tetragonal BaFrCl3 (space group I4/mcm) by r²SCAN+rVV10 => density 3.91 g/cm³, energy above competing phases 75 meV/atom
monoclinic AgLi2O2 (space group C2/m) by HSE06 => computed band gap 1.69 eV
monoclinic KBCN (space group Cc) by r²SCAN+rVV10 => net magnetic moment 0.00 μB/atom
cubic Al3BP4 (space group P-43m) by PBEsol => highest zone-centre vibration of the computed cell 581.2 cm⁻¹, energy of mixing from BP and AlP in the F-43m structure 159.1 meV/atom
tetragonal RbO2 (space group I4/mmm) by r2SCAN => volume 20.2 Å³/atom; vs measured: volume 21.23 Å³/atom (diffraction)
rhombohedral CoHg3O2F6 (space group R-3m) by r²SCAN+rVV10 => density 8.32 g/cm³, energy above competing phases 60 meV/atom, cohesive energy 2.99 eV/atom, states at Fermi level 0.36 per eV per atom
tetragonal Hf3ThO8 (space group P-42m) by HSE06 => computed least direct gap 5.74 eV
rhombohedral GaTe (space group R3m), freestanding sheet, 1 layer by LDA => cleavage energy 0.16 J/m2
Hf2Ti3N5 (space group Immm) by PBEsol => volume 10.2 Å³/atom
monoclinic Ni3PdGe4 (space group Pm), at 5 GPa by PBE => computed band gap 0.00 eV
Sr2GaGeP (space group P21/m) by r2SCAN => electronic permittivity 13.43
Bi2B2O3Te3 (space group R32) by r²SCAN+rVV10 => density 6.21 g/cm³, energy above competing phases 39 meV/atom, cohesive energy 4.76 eV/atom
monoclinic MgSe2C2N2 (space group C2/m) by r²SCAN+rVV10 => density 2.89 g/cm³, energy above competing phases 287 meV/atom, cohesive energy 4.77 eV/atom
monoclinic Nb2TiMgS6 (space group Cm) by r2SCAN => volume 18.9 Å³/atom
tetragonal Au2Nb2Ti (space group I4mm) by r2SCAN => phonon-limited resistivity at 300 K 36.0 μΩ cm
orthorhombic ordered Sn0.25Si0.75 (space group Fmm2), +1% biaxial strain in the (001) plane by PBEsol => transverse speed of sound in a polycrystal 3.222 km/s, elastic Debye temperature 366.2 K
tetragonal TiInSrO4 (space group I4mm), at 5 GPa by TPSS => density of states within about 0.2 eV of the Fermi level 0.270 states/eV per atom
orthorhombic Tl3OBr (space group Pnma) by r2SCAN => volume 28.2 Å³/atom
Si, doped with 10^19.3 cm⁻³ Ga, grown at 900 °C by HSE (25% exact exchange in Si, 33% in Ge) defect energies with mass action => log10 of the holes per cm³ 19.30, log10 of the solubility per cm³ 19.50, supersaturation -0.0892 eV
rhombohedral LuCsO2 (space group R-3m) by HSE06 => computed least direct gap 4.11 eV
tetragonal TaON (space group I41md) by r2SCAN => hydrostatic piezoelectric coefficient 6.4 pC/N, least principal strain coefficient in a field along the polar axis 2.1 pC/N, largest piezoelectric shear coefficient 33.1 pC/N, largest coupling of a shear thickness vibration 15.2 %
rhombohedral ordered CdSe0.5Te0.5 (space group R3m) by PET-OMAD-S (machine-learned potential) => shear modulus (Hill average) 13.74 GPa, Young's modulus (Hill average) 37.36 GPa, elastic constant C11 67.21 GPa, elastic constant C12 34.46 GPa, elastic constant C13 30.77 GPa, elastic constant C33 73.35 GPa
3R-MoS2 (space group R3m) by PBE+D3(BJ) => volume 17.2 Å³/atom; vs measured: volume 17.61 Å³/atom (diffraction)
zinc blende AlP (space group F-43m), +2% biaxial strain in the (001) plane by PBEsol => lowest optical phonon at the zone centre (negative if imaginary) 419.8 cm⁻¹, mean lattice thermal conductivity at 300 K 82.16 W/(m K), lattice thermal conductivity across the c axis at 300 K 84.71 W/(m K), lattice thermal conductivity along the c axis at 300 K 77.05 W/(m K), mean lattice thermal conductivity at 300 K with a single isotope of each element 82.16 W/(m K); vs measured: unstrained AlP (sphalerite, F-43m): thermal conductivity 92 W/(m K) (300 K); unstrained AlP (zincblende, F-43m): thermal conductivity 0.9 W/(cm K), or 90 W/(m K), thermal conductivity 90 W/(m K) (298 K)
monoclinic CrCsCl4 (space group C2/c) by PBE => density 2.31 g/cm³, energy above competing phases 46 meV/atom, cohesive energy 3.24 eV/atom
TlPO4 (space group Cmcm) by r²SCAN+rVV10 => net magnetic moment 0.00 μB/atom
orthorhombic In2Na5S2 (space group Cmcm) by r²SCAN+rVV10, from the optical spectrum => plasma energy of the free electrons 3.70 eV
orthorhombic Cr3Cs2SbTe2 (space group Amm2) by the learned potential PET-OMATPES, at its own relaxed structure and not DFT's => volume in a learned potential, at its own relaxed structure 33.85 Å³ per atom, formation energy in a learned potential, at its own relaxed structures -0.515 eV per atom, energy above rivals in a learned potential, at its own relaxed structures 179 meV per atom
Pb6Bi (space group R-3m) by r²SCAN+rVV10 => volume 30.6 Å³/atom
rhombohedral Mn3Ba5O12 (space group R-3m) by r²SCAN+U => computed least direct gap 0.19 eV
trigonal PdBa2 (space group P-3m1) by r2SCAN => net magnetic moment 0.00 μB/atom
marcasite CrSb2 by PBEsol => lattice constant a 6.032 Å, lattice constant b 6.762 Å, lattice constant c 3.143 Å, density 7.656 g/cm³, mean distance to the nearest neighbour 2.655 Å, shortest distance between two atoms 2.655 Å; vs measured: a = 6.027, b = 6.874, c = 3.272 Å (diffraction, on the paper's own axes), density 7.24 g/cm³ (loellingite)